What is the electron affinity of Ag? It is 1.30 eV.

The electron affinity of the La atom is 0.56 eV.

For Os, the electron affinity is 1.08 eV.

For Al, the electron affinity is 0.43 eV.

The electron affinity of Sr is 0.052 eV.

The element Co has an electron affinity of 0.66 eV.